IK2NO6 [R3]; r2SCAN; highest piezoelectric coupling k² for thickness-shear vibration: 16.9 %
α-GeTe, (11-20) biaxial strain, ε = +2%; PBEsol; mean atomic volume: 27.0 Å³/atom; vs experiment: unstrained GeTe (Fm-3m): volume = 27.16 Å³/atom (diffraction)